How well do first-principles methods describe scheelite-type CaWO4?

Transverse speed of sound. In the lab it is 2.466 km/s (tetragonal, 293 K, Hill average of measured adiabatic single-crystal elastic constants), 2.472 km/s (tetragonal, 293 K, Hill average of measured adiabatic single-crystal elastic constants) and 2.465 km/s (tetragonal, 295 K, Hill average of single-crystal elastic constants). Calculations give 2.52 km/s with vdW-DF2, 2.34 km/s with PBE, 2.42 km/s with rev-vdW-DF2, 2.64 km/s with LAK, 2.31 km/s with revTPSS, 2.5 km/s with r2SCAN, 2.151 km/s with PBEsol, 2.51 km/s with r²SCAN+D3, 2.4 km/s with PBE+D3, 2.24 km/s with revPBE, 2.39 km/s with MS2, 2.28 km/s with AM05, 2.5 km/s with r²SCAN, from the elastic constants and 2.49 km/s with rVV10.

Poisson's ratio. Experiment gives 0.31 (tetragonal, 293 K, Hill average of measured adiabatic single-crystal elastic constants), 0.299 (tetragonal, 293 K, Hill average of single-crystal elastic constants) and 0.29. Calculations give 0.308 with PBE+U, 0.299 with r²SCAN0, 0.299 with PBE0, 0.342 with PBEsol, 0.3 with HSE06, 0.311 with vdW-DF3-opt2, 0.302 with r²SCANh, 0.412 with MACE-MPA-0 (machine-learned potential), 0.305 with PBE, 0.296 with LAK, 0.305 with PBE+D3, 0.305 with r2SCAN, 0.307 with rVV10 and 0.387 with PET-OMat-S (machine-learned potential).

Static dielectric constant. Measurements give 10 (ceramic, microwave frequency, sintered 1150 C). Calculations give 10.5 with B3LYP, 10.5 with r²SCAN+U, 10.4 with r²SCAN+rVV10, 10.3 with r²SCAN+D4, 11.37 with PBE, 10.4 with PBE0, 10.34 with r2SCAN, 12.8 with RPBE, 11.1 with revPBE+D3, 10.37 with r²SCAN+D3(BJ), 12.1 with LDA, 10.4 with HSE06, 11.51 with PBEsol and 11.6 with BLYP.

Electronic dielectric constant. Measurements give 3.75 (scheelite, along c) and 3.5 (single crystal, along c). Calculations give 4.08 with LDA, 3.758 with PBE, 3.51 with HSEsol, 3.65 with r²SCAN, on the r²SCAN+rVV10 structure, 3.929 with PBEsol, 3.69 with r²SCAN with independent particles and G0W0's gap, on the r²SCAN structure, 3.6 with r²SCAN, on the r²SCAN+D4 structure, 3.605 with r2SCAN, 3.45 with HSE06, 3.39 with PBE0, 3.56 with RPBE, 3.91 with r²SCAN with independent particles and HSE06's gap, on the r²SCAN structure, 3.9 with r²SCAN with spin-orbit coupling, by independent particles and with the shift to HSE06's gap, on the r²SCAN structure and 3.36 with B3LYP.

Debye temperature. Measurements give 349.1 K (tetragonal, 293 K, from elastic constants, Hill average of measured adiabatic single-crystal elastic constants) and 246.5 K (from elastic constants extrapolated to 0 K, counting 2 ions (Ca, WO4) per formula unit). Calculations give 233.9 K with PET-OMat-S (machine-learned potential), 337 K with PBE+D3, 344 K with PBE0, 339 K with rev-vdW-DF2, 342 K with HSE06, 353 K with SCAN, 351 K with r²SCAN, from the elastic constants, 353.1 K with r2SCAN, 208.9 K with MACE-MPA-0 (machine-learned potential), 339 K with HSEsol, 322 K with BLYP, 354 K with r²SCAN+rVV10, 325 K with PBE and 307.2 K with PBEsol.

Density. Experiment gives 6.06 g/cm³ (scheelite, 298 K), 6.062 g/cm³ (scheelite), 6.1 g/cm³ (scheelite, synthetic) and 6.11 g/cm³ (scheelite, specific gravity of mineral). Calculations give 6.542 g/cm³ with LDA, 6.205 g/cm³ with PBEsol, 6.13 g/cm³ with r²SCAN+U, 6.05 g/cm³ with HSE06, 6.21 g/cm³ with r²SCAN0, 6.13 g/cm³ with r2SCAN, 5.875 g/cm³ with PBE, 6.19 g/cm³ with SCAN, 6.16 g/cm³ with r²SCANh, 6.24 g/cm³ with r²SCAN+rVV10 and 6.11 g/cm³ with rev-vdW-DF2.

Entropy at 300 K. Measurements give 126.4 J/(mol K) (standard entropy, scheelite, 298.15 K), 30.2 cal/(mol K) (standard entropy, scheelite, 298 K) and 126.4 J/(mol K) (standard entropy, 298.15 K, evaluated compilation). Calculations give 124.8 J/(K mol CaWO4) with r2SCAN, 129.9 J/(K mol CaWO4) with PBEsol and 131.6 J/(K mol CaWO4) with PET-OMAD-S (machine-learned potential).

Pressure slope of the gap. Measurements give -2.1 meV/GPa (scheelite, direct gap). Calculations give -7.9 meV/GPa with r2SCAN.

Formation energy. Measurements give -392.5 kcal/mol, or -2.837 eV/atom (formation enthalpy, 298 K), -1684 kJ/mol, or -2.9084 eV/atom (formation enthalpy, scheelite, 298 K) and -381.5 kcal/mol, or -2.757 eV/atom (formation enthalpy, 298 K, hydrogen reduction equilibrium). Calculations give -2.966 eV/atom with LDA, -2.721 eV/atom with HSEsol, -2.97 eV/atom with LAK, -2.907 eV/atom with r²SCAN+D4, -2.68 eV/atom with PBE0, -2.7 eV/atom with PBEsol, -2.913 eV/atom with r²SCAN+rVV10, -2.667 eV/atom with HSE06, -2.799 eV/atom with r²SCAN-L, -2.657 eV/atom with PBE, -2.83 eV/atom with optB86b-vdW, -2.898 eV/atom with r²SCAN+D3(BJ), -2.876 eV/atom with r2SCAN and -2.625 eV/atom with SOGGA.

Grüneisen parameter at 300 K. Experiment gives 1.13 (tetragonal, 295 K, Hill average of measured adiabatic single-crystal elastic constants) and 1.248 (tetragonal, 293 K, Hill average of measured adiabatic single-crystal elastic constants). Calculations give 1.061 with PBEsol, 1.02 with PET-OMAD-S (machine-learned potential), 1.23 with r²SCAN, quasi-harmonic to first order, 1.22 with r²SCAN+U, quasi-harmonic to first order, 1.25 with PBEsol, quasi-harmonic to first order and 1.129 with r2SCAN.